First-principles data

At the DFT-r2SCAN level, CuO4PTl [C2/c] shows an energy above hull of 0.0 meV/atom, a cohesive energy of 4.66 eV/atom, a density of 5.76 g/cm³ and a formation energy with spin-orbit coupling of -1.676 eV/atom.
At the sX-LDA level, the (001) surface of AsPdS [P213] (8.9 Å film) shows a calculated band gap of 0.0 eV.
According to DFT-r2SCAN, Cu2InZn [P4/mmm] has a resistivity times mean free path along worst axis of 15.5 ×10⁻¹⁶ Ω m².
At the r2SCAN+U level, Cl6CoNaPu [P-31c] shows a volume of 26 Å³/atom.
At the DFT-r2SCAN level, Na2O4SiZn [Pc] shows an energy above hull of 0.0 meV/atom, a cohesive energy of 4.80 eV/atom and a density of 3.39 g/cm³. When it is measured, the density is 3.4 g/cm³ (single crystal).
At the r2SCAN+rVV10 with HSE06 band edges level, CuAl(11-2) (C2/m) on a ZnCN2(110) (I-42d) substrate (remark: this method failed a lab check: a barrier's change between two metals on one substrate) shows an electron barrier of 1.95 eV and a hole barrier of 2.97 eV.
At the r2SCAN + SOC level, αII-O5PV shows a undoped Seebeck coefficient with scattering by density of states (900 K) of 868 μV/K.
At the DFT (LDA) level, CrPt2Ni2 [C2/m] (on the lattice of WPt2Ni2) shows a calculated band gap of 0.0 eV.
At the DFT-r2SCAN level, B4DyRe [Pbam] shows a states at Fermi level with spin-orbit coupling of 0.24 per eV per atom.
At the DFT-r2SCAN level, the (101) surface of Al2FeNiRh4 [P4/mmm] (outermost layer FeNi, subsurface 2 Rh) shows a work function of 4.0 eV.
According to DFT-r2SCAN, Mo6NbTaTi [P312] (+1.5% biaxial strain in the (0001) plane) has a strain normal to the (0001) plane of -1.899 %.
At the r2SCAN+rVV10 level, In2SSe3Zn [P1] (at 300 K) shows a lattice thermal conductivity within one 100 nm grain (a) of 2.8 W/(m K), a lattice thermal conductivity within one 100 nm grain (b) of 2.8 W/(m K) and a lattice thermal conductivity within one 100 nm grain (c) of 3.0 W/(m K).
According to AM05, fcc Fe (-0.5% uniaxial strain along [110]) has a volume of 11 Å³/atom. When unstrained Fe (Fm-3m) is measured, the volume is 11.58 Å³/atom (diffraction).
According to DFT-r2SCAN, TaNb4Ga3 [I4/mcm] has a resistivity times mean free path along worst axis of 34.9 ×10⁻¹⁶ Ω m².
According to GFN1-xTB (tight binding), lonsdaleite-type Sn has a volume of 35 Å³/atom. When Sn (I41/amd) is measured, the volume is 27.05 Å³/atom (diffraction).
According to SevenNet-l3i5 (machine-learned potential), CaCoGe [P4/nmm] (at 6 GPa) has a volume of 18 Å³/atom.
According to r2SCAN+rVV10, C8H5BrO4 [P-1] has an electrons per atom (filled shells, C 2p) of 2.6, a band centre from the valence band top (filled shells, C 2p) of -4.93 eV, an electrons per atom (filled shells, H 1s) of 0.6, a band centre from the valence band top (filled shells, H 1s) of -6.30 eV, an electrons per atom (filled shells, O 2p) of 4.7 and a band centre from the valence band top (filled shells, O 2p) of -4.05 eV.
At the r2SCAN+rVV10 level, Cl10Hg3Rb4 [I4/mmm] shows an energy above hull of 32 meV/atom, a cohesive energy of 2.64 eV/atom, a density of 4.25 g/cm³ and a formation energy with spin-orbit coupling of -1.534 eV/atom.
At the HSE12 level, HfS3Sr [R-3] shows a calculated band gap of 3.7 eV.
At the DFT-r2SCAN level, Ir3Ru4 [P63/m] shows a resistivity times mean free path along worst axis of 9.00 ×10⁻¹⁶ Ω m².
According to DFT-r2SCAN, the (001) surface of YCoC [P42/mmc] (ending in half a plane of CoC over Y) has a moment within spheres of topmost atoms (Co) of 1.59 μB.
According to r2SCAN with the coupling to phonons, C2NV6 [P-31m] has a Sommerfeld coefficient γ in r2SCAN of 13.91 mJ/(mol K²).
According to PBEsol+D3, CdHgMgSe3 [P3m1] has a calculated smallest direct gap of 0.383 eV.
At the r2SCAN+rVV10 level, AcZnIn [P63mc] shows a formation energy of -0.5 eV/atom.